Zr₂CSb (R-3m) / DFT-r2SCAN / electric field gradient Vzz at Zr 2.22 ×10²¹ V/m² / ηQ(Zr) 0.00 / magnitude of CQ(Zr) 9.45 MHz / maximum zirconium nuclear quadrupole resonance (NQR) frequency 2.83 MHz / electric field gradient Vzz at C 0.11 ×10²¹ V/m² / ηQ(C) 0.00
strontianite (strontium carbonate) (Pnma) / DFT (LDA) / elastic stiffness c33 123 GPa / elastic stiffness c44 42.6 GPa / elastic stiffness c66 29.8 GPa
Sr₂HfS₄ (P2₁/m) / r²SCAN+rVV10 / formation energy -2.08 eV per atom
Ga₅P₄As (I-4m2) / DFT-PBEsol / calculated electronic band gap 1.35 eV [lab value: Ga5P4As (alloy, F-43m): band gap = 2.2 eV (300 K)]
cubic Ba₂BiSbO₆, holes in the valence band / r²SCAN+SOC / thermopower at 900 K for a doping level of 1e+18 cm⁻³ 730 μV/K / thermopower at 900 K for a doping level of 1e+19 cm⁻³ 531 μV/K / thermopower at 900 K for a doping level of 1e+20 cm⁻³ 333 μV/K / thermopower at 900 K for a doping level of 1e+21 cm⁻³ 136 μV/K
Ge₃Si₃C₂ (Pmm2), at p = 3 GPa / GFN1-xTB (tight binding) / frequency of the lowest Γ-point optical mode (negative values denote imaginary frequencies) 72.81 cm^-1
Pd₂Zn₅ (C2/c) / DFT-r2SCAN / L* 85 / color coordinate a* 3 / colour coordinate b* 16 / chroma (C*ab) 16
strontium monofluorophosphate (P2₁/c) / SevenNet-0 (machine-learned potential) / Hill shear modulus 25.42 GPa / VRH Young's modulus 64.78 GPa / ν_VRH 0.274 / longitudinal sound speed in the polycrystalline material 4.767 km s⁻¹ / polycrystalline shear wave velocity 2.660 km s⁻¹ / Debye temperature ΘD from the average sound velocity 363.3 K
Ba₂La₄CuPtO₁₀ (Cmmm) / DFT-r2SCAN / E above hull 1 meV/atom / cohesive energy per atom 6.10 eV per atom / density ρ 7.43 g/cc / energy of formation including the spin-orbit interaction -2.892 eV per atom
Co₄GaAl₃ (Im-3m) / DFT-r2SCAN / largest atom-resolved magnetic moment 0.65 Bohr magnetons / spontaneous magnetization 0.00 T / absolute DOS spin polarization at EF 0.00 % / energy gain of the FM state over the most stable alternative spin configuration -8 meV per magnetic atom
YZr₃ (P-6m2) / DFT-PBEsol / elastic stiffness c13 51.53 GPa / elastic stiffness c33 147.2 GPa / elastic stiffness c44 32.66 GPa / unscreened plasma energy averaged over polarisation directions 3.229 eV / ωp (basal plane) 3.402 eV / Drude ħω_p (c-axis component) 2.852 eV
Sr₃AlP₃ (Cmce), Sm substitutional on Sr (Sm_Sr), at (0, 0.17, 0.15), Wyckoff 8f, defect E_form minimized over allowed chemical potentials / r²SCAN+rVV10 with HSE06 band edges / formation energy (charge +1, Fermi level at VBM) -0.50 eV / formation energy (charge 0, Fermi level at VBM) 1.26 eV
Hf₃CrAl₂C₂ (P3m1), B substitutional on C (B_C) (next to 3 Cr and 3 Hf), on 1 of 8 sublattice sites / SevenNet-0 (machine-learned potential) / substitutional energy -0.22 eV
ZrSiO₄(101) covered by Al(001) / r²SCAN+rVV10 with HSE06 band edges / n-type Schottky barrier height 1.73 eV
HfGe₅N₈ (R-3m), neutral N vacancy (V_N) (next to 4 Ge), simulation box of 28 atoms / DFT-r2SCAN / average outward breathing displacement of the defect's nearest neighbours 0.031 angstrom / displacement d_max of the most displaced host atom 0.071 angstrom
HfZr₅Al₃N₃ (Cm) / DFT-r2SCAN / electronic DOS in a window of about ±0.4 eV centered on the Fermi energy 0.376 states/eV per atom
CuGeSbTe (R3m) / DFT-r2SCAN / frequency of the lowest Γ-point optical mode (negative values denote imaginary frequencies) 42.84 cm^-1
NdAlGe (I4₁md) / MS2 / formation energy -0.74 eV per atom
CoMnAsO₆ (C2/c) / r²SCAN+U / E above hull 52 meV/atom / density ρ 5.52 g/cc
(11-20)-oriented CaLaPS surface (R3m), outermost layer CaLaPS, subsurface CaLaPS, from the bulk band edges / DFT-HSE06 / valence band maximum below the vacuum level 4.45 eV
Sc₅InAlN₇ (R3m) / DFT (LDA) / calculated smallest valence-to-conduction band gap at the same k-point 1.206 eV
WMoSe₄ (Cmm2), free carriers (electrons) / HSE06+SOC / thermopower at 300 K for a doping level of 1e+18 cm⁻³ -531 μV/K / thermopower at 300 K for a doping level of 1e+19 cm⁻³ -337 μV/K / thermopower at 300 K for a doping level of 1e+20 cm⁻³ -167 μV/K / thermopower at 300 K for a doping level of 1e+21 cm⁻³ -71 μV/K
Cs₃Na₃H₄F₂ (Amm2) / DFT-PBEsol / one-third of the trace of the high-frequency dielectric tensor 2.952 / n∞ (orientational average) 1.718
SrAg2GeO4 (I222) / mBEEF / formation energy -1.60 eV per atom
Ti₃VO₈ (C222) / r²SCAN+U / G-modulus 52 GPa
CuPt-ordered In2PAs (R3m) / DFT-r2SCAN (remark: without LO-TO splitting) / highest phonon wavenumber at q = 0 (without LO–TO splitting) 305 cm^-1
BaHOCl (P6₃mc), with the lattice vectors of BaHOBr / HISS+SOC / calculated smallest valence-to-conduction band gap at the same k-point 6.885 eV
MgSn(BO3)2 (R-3), temperature: 300 / Boltzmann equation in r²SCAN / average κL at 300 K (BTE, r2SCAN) 15.62 W/m-K / minimum over directions of the r2SCAN lattice thermal conductivity (LTC) at 300 K 12.2 W/m-K / anisotropy factor κ_lat(max)/κ_lat(min) at T = 300 K from the BTE with the r2SCAN meta-GGA 1.43 / r2SCAN BTE mode-averaged phonon linewidth normalized by frequency at 300 K 0.79 % / r2SCAN BTE coherent share of κ_lat at 300 K 1.58 %
Sr₃CaIrO₆ (R-3c) / DFT-r2SCAN / E above hull 0.0 meV/atom / cohesive energy per atom 5.45 eV per atom / density ρ 6.25 g/cc / energy of formation including the spin-orbit interaction -2.589 eV per atom
Sc₄GaC₂Sb (P-6m2) / DFT-r2SCAN / electric field gradient Vzz at Sb -36.4 ×10²¹ V/m² / ηQ(Sb) 0.00 / magnitude of CQ(Sb) 477 MHz / maximum antimony nuclear quadrupole resonance (NQR) frequency 143 MHz
Cs2Ce2S5 (Cmce) / r²SCAN+rVV10 / E above hull 24 meV/atom / cohesive energy per atom 4.75 eV per atom / density ρ 4.68 g/cc
(0001)-oriented Y₃C₂ surface (P-3m1) / r²SCAN+D4 / work function Φ 3.59 eV